First-principles data

Task: estimate the HSE06 result for PdSeS in P212121.
Answer: computed lowest direct bandgap 1.54 eV
In experiments on PdSeS (alloy, Pbca), the band gap is 0.65 eV.

Task: estimate the HSE06 result for C10H22N2O4Zn in C2/c.
Answer: computed lowest direct bandgap 6.74 eV and computed band gap with SOC 6.71 eV

Task: estimate the HSE06 result for CrV5(PO4)6 in P1.
Answer: computed lowest direct bandgap 1.91 eV

Q: What does HSE06 give for the calcium magnesium ruthenium oxide Ca2MgRuO6 in P21/c?
A: The computed lowest direct bandgap is 0.98 eV.